Computed values

Task: estimate the DFT (r2SCAN) result for CaY3Ni8 in R3m.
Answer: volume per atom 15.0 Å³ per atom

Q: What does r2SCAN+rVV10 give for Cl6 Hg1 Na2 Pd1 in P1, no. 1?
A: The volume per atom is 24.7 Å³ per atom.

Q: What does PET-OMAD-S (machine-learned potential) give for Al6 Bi1 Ga2 P6 Sb1 in Cm, no. 8?
A: The volume per atom is 22.5 Å³ per atom.

Task: estimate the DFT (LDA) result for beta-indium monoselenide ([11̄00] axis strained uniaxially by -1%).
Answer: volume per atom 27.7 Å³ per atom

Task: estimate the DFT (r2SCAN) result for Ga1 Mn2 Ti1 in Fm3̄m, no. 225 ((001)-plane biaxial strain: +1.2%) (remark: doubtful).
Answer: volume per atom 14.4 Å³ per atom

Task: estimate the r2SCAN+rVV10 result for ordered Rb₀.₇₅K₀.₂₅Br in Pm3̄m, no. 221.
Answer: volume per atom 39.0 Å³ per atom

Q: What does DFT (r2SCAN) give for In1 Ni2 O6 Sn1 in R3, no. 146?
A: The volume per atom is 10.8 Å³ per atom.

Task: estimate the r2SCAN+rVV10 result for 1T-titanium disulfide in P3̄m1, no. 164.
Answer: volume per atom 19.3 Å³ per atom
Measurements on it find a volume of 18.96 Å³/atom (diffraction).

Q: What does DFT (r2SCAN) give for As1 Nb1 O5 in P4/n, no. 85?
A: The volume per atom is 12.6 Å³ per atom.

Q: What does r2SCAN+U+rVV10 give for Cu1 F1 Fe1 H2 O3 in P1, no. 1?
A: The volume per atom is 8.5 Å³ per atom.

Task: estimate the r2SCAN+rVV10 result for Cl1 Cu1 P4 Se3 in P2₁/c, no. 14.
Answer: volume per atom 24.0 Å³ per atom

Task: estimate the DFT (PBEsol) result for AgRbLi2Te2 in P4mm.
Answer: volume per atom 28.0 Å³ per atom